First-principles data

rhombohedral V3ScCs2F12 in #166 by r²SCAN+U -> energy above the convex hull 0.0 meV per atom, N(EF) 0.11 per eV per atom, Sommerfeld constant without mass enhancement 4.5 mJ/(mol K²), crystallographic density Dx 3.84 g/cc
monoclinic SmCH in #12 by DFT-r2SCAN -> energy above the convex hull 0.0 meV per atom, N(EF) 0.21 per eV per atom, Sommerfeld constant without mass enhancement 1.47 mJ/(mol K²), crystallographic density Dx 6.40 g/cc
ErAu2In in Fm-3m by DFT-r2SCAN -> vibrational entropy at 50 K 49.2 J/(mol K), vibrational entropy at 100 K 103.2 J/(mol K), vibrational entropy at 200 K 167.6 J/(mol K), vibrational entropy at 298 K 206.8 J/(mol K), vibrational entropy at 600 K 276.0 J/(mol K), vibrational entropy at 1000 K 326.8 J/(mol K)
Hf3Nb2B6 in Cmmm by DFT-r2SCAN -> energy above the convex hull 5 meV per atom, cohesion energy 7.17 eV atom⁻¹, N(EF) 0.28 per eV per atom, Sommerfeld constant without mass enhancement 7.2 mJ/(mol K²), crystallographic density Dx 10.31 g/cc, ΔHf (incl. SOC) -0.893 eV atom⁻¹
Ba2Au15In2 in R-3m by DFT-r2SCAN -> energy above the convex hull 35 meV per atom, cohesion energy 3.50 eV atom⁻¹, N(EF) 0.40 per eV per atom, Sommerfeld constant without mass enhancement 18.1 mJ/(mol K²), crystallographic density Dx 14.45 g/cc, ΔHf (incl. SOC) -0.331 eV atom⁻¹
cubic MoWNbTa in #216 by PBEsol+DMFT -> linear specific heat coefficient γ 5.288 mJ/(mol K²)
Mg3In2Sn3 in C2 by DFT-r2SCAN -> energy above the convex hull 149 meV per atom, cohesion energy 2.46 eV atom⁻¹, N(EF) 0.40 per eV per atom, Sommerfeld constant without mass enhancement 7.52 mJ/(mol K²), crystallographic density Dx 5.47 g/cc, ΔHf (incl. SOC) 0.002 eV atom⁻¹
monoclinic Sn2Zn4Zr3 in #12 by DFT-r2SCAN -> energy above the convex hull 25 meV per atom, cohesion energy 3.68 eV atom⁻¹, N(EF) 0.19 per eV per atom, Sommerfeld constant without mass enhancement 4.05 mJ/(mol K²), crystallographic density Dx 7.60 g/cc, ΔHf (incl. SOC) -0.402 eV atom⁻¹
MoPd4 in R-3m by PBEsol+DMFT -> linear specific heat coefficient γ 15.250 mJ/(mol K²)
ScGa3S6 in P-31c by first-order quasi-harmonic phonons in HSE06 (with r²SCAN's k-mesh correction) -> orientationally averaged CLTE at T = 300 K calculated with HSE06 11.5 10⁻⁶/K, mean αL (HSE06, 300–1000 K) 12.3 10⁻⁶/K, HSE06 Grüneisen parameter γ at 300 K 0.37, HSE06 thermal pressure coefficient at 300 K 0.46 MPa/K, B_Reuss at 300 K from HSE06 13.1 GPa, Cp(300 K) from HSE06 223 J/(mol K)
tetragonal IrRhWNb in #119 by DFT-r2SCAN -> energy above the convex hull 85 meV per atom, cohesion energy 7.11 eV atom⁻¹, N(EF) 0.67 per eV per atom, Sommerfeld constant without mass enhancement 6.28 mJ/(mol K²), crystallographic density Dx 15.61 g/cc, ΔHf (incl. SOC) -0.365 eV atom⁻¹
tetragonal Pt3RhCa2Sb4 in #115 by DFT-r2SCAN -> energy above the convex hull 105 meV per atom, cohesion energy 4.43 eV atom⁻¹, N(EF) 0.58 per eV per atom, Sommerfeld constant without mass enhancement 13.6 mJ/(mol K²), crystallographic density Dx 9.31 g/cc, ΔHf (incl. SOC) -0.728 eV atom⁻¹
CaMg2Pd2Sn2 in R-3m by DFT-r2SCAN -> energy above the convex hull 85 meV per atom, cohesion energy 3.47 eV atom⁻¹, N(EF) 0.45 per eV per atom, Sommerfeld constant without mass enhancement 7.49 mJ/(mol K²), crystallographic density Dx 5.90 g/cc, ΔHf (incl. SOC) -0.584 eV atom⁻¹
La2MgGaN in P4/mmm by DFT-r2SCAN -> energy above the convex hull 98 meV per atom, cohesion energy 4.28 eV atom⁻¹, N(EF) 0.27 per eV per atom, Sommerfeld constant without mass enhancement 3.15 mJ/(mol K²), crystallographic density Dx 5.63 g/cc
monoclinic TlYTeS in #12 by DFT-PBEsol -> direction-averaged optical dielectric constant 10.02, isotropically averaged linear thermal expansion coefficient (TEC) at 300 K 18.27 10⁻⁶/K, overall Grueneisen parameter (T = 300 K) 1.587, Cp (300 K) 98.80 J/(mol K), 298.15 K entropy 177.48 J/(mol K), static refractive index n(0) averaged over directions 3.166
stannite-type SnFeCu2Se4 by DFT-r2SCAN -> CV at 50 K 73.6 J/(mol K), CV at 100 K 138.4 J/(mol K), CV at 200 K 180.0 J/(mol K), CV at 298 K 190.4 J/(mol K), CV at 600 K 196.8 J/(mol K), CV at 1000 K 198.4 J/(mol K)
monoclinic K2S2O7 in #15 by DFT-r2SCAN -> vibrational entropy at 50 K 32 J/(mol K), vibrational entropy at 100 K 88 J/(mol K), vibrational entropy at 200 K 178 J/(mol K), vibrational entropy at 298 K 245 J/(mol K), vibrational entropy at 600 K 395 J/(mol K), vibrational entropy at 1000 K 521 J/(mol K); vs measured: standard entropy = 255 J/(mol K) (298 K)
cubic MgLa3O in #221 by r²SCAN+rVV10, quasi-harmonic to first order, at constant pressure, with the electrons' part, if any -> constant-pressure heat capacity Cp at 300 K computed with the r2SCAN functional 122.0 J/(mol K)
MnNi4 in I4/m by DFT-r2SCAN -> energy above the convex hull 54 meV per atom, cohesion energy 4.48 eV atom⁻¹, N(EF) 0.73 per eV per atom, Sommerfeld constant without mass enhancement 8.65 mJ/(mol K²), crystallographic density Dx 8.66 g/cc
monoclinic AlInAu3Ca in #15 by DFT-r2SCAN -> energy above the convex hull 97 meV per atom, cohesion energy 3.58 eV atom⁻¹, N(EF) 0.34 per eV per atom, Sommerfeld constant without mass enhancement 4.80 mJ/(mol K²), crystallographic density Dx 9.87 g/cc, ΔHf (incl. SOC) -0.535 eV atom⁻¹
orthorhombic AlGa4La in #63 by DFT-r2SCAN -> energy above the convex hull 119 meV per atom, cohesion energy 3.50 eV atom⁻¹, N(EF) 0.39 per eV per atom, Sommerfeld constant without mass enhancement 5.46 mJ/(mol K²), crystallographic density Dx 6.09 g/cc
orthorhombic Mn2B in #70 by PBEsol+DMFT at 600 K with a fixed double counting, paramagnetic -> band gap of the paramagnetic state from DMFT 0.0 eV, DMFT mass enhancement 1.74, DMFT electronic specific heat coefficient per formula unit 10.4 mJ/(mol K²), max. local √⟨m_z²⟩ (DMFT) 2.10 μ_B, long-time μ_loc (DMFT) 0.62 μ_B; vs measured: Mn2B (phase not stated): band gap = 0 eV (a metal, no gap), Sommerfeld coefficient = 13.761 mJ/(mol K²)
Ag3Sn with Pt on 4 of 18 Ag sites and In on 1 of 6 Sn sites by DFT-r2SCAN (remark: it fails the test of stability) -> relative formation volume -6.40 %, enthalpy of formation -0.139 eV/atom, energy relative to the lowest-energy decomposition products 0.11 eV/atom
α-Ta2C in #164 by DFT-r2SCAN -> 300 K volume 13.89 Å³/atom, density at 300 K 14.91 g/cc, static bulk modulus 272 GPa, bulk modulus at 0 K 269 GPa, bulk modulus at 300 K 266 GPa, Cp(300 K) 60.3 J/(mol K); vs measured: volume = 13.77 Å³/atom (293 K, diffraction), density = 15.1 g/cm³ (298 K), heat capacity = 60.95 J/(mol K) (298.15 K)
orthorhombic MoZr2Si6 in #21 by PBEsol+DMFT -> linear specific heat coefficient γ 5.625 mJ/(mol K²)
MgHfRhGa in F-43m by PBEsol+DMFT -> linear specific heat coefficient γ 5.468 mJ/(mol K²)
tetragonal Rh2Ni4Y in #139 by DFT-r2SCAN -> energy above the convex hull 94 meV per atom, cohesion energy 5.04 eV atom⁻¹, N(EF) 0.79 per eV per atom, Sommerfeld constant without mass enhancement 13.09 mJ/(mol K²), crystallographic density Dx 9.18 g/cc
orthorhombic InZr2Y in #63 by DFT-r2SCAN -> energy above the convex hull 41 meV per atom, cohesion energy 4.78 eV atom⁻¹, N(EF) 0.75 per eV per atom, Sommerfeld constant without mass enhancement 7.04 mJ/(mol K²), crystallographic density Dx 6.16 g/cc
orthorhombic Ni2Se in #63, [001] axis strained uniaxially by +2% by PBEsol+DMFT -> linear specific heat coefficient γ 13.128 mJ/(mol K²)
Zn2V3O8 in P1 by r²SCAN+U -> vibrational entropy at 50 K 13 J/(mol K), vibrational entropy at 100 K 51 J/(mol K), vibrational entropy at 200 K 144 J/(mol K), vibrational entropy at 298 K 230 J/(mol K), vibrational entropy at 600 K 421 J/(mol K), vibrational entropy at 1000 K 578 J/(mol K)
orthorhombic CuMnY2Si4 in #38, keeping the La2MnCuSi4 lattice by PBEsol+DMFT -> linear specific heat coefficient γ 46.896 mJ/(mol K²)
orthorhombic NiSr2Ba in #63 by r²SCAN+rVV10 -> energy above the convex hull 115 meV per atom, cohesion energy 2.66 eV atom⁻¹, N(EF) 0.53 per eV per atom, Sommerfeld constant without mass enhancement 5.00 mJ/(mol K²), crystallographic density Dx 3.90 g/cc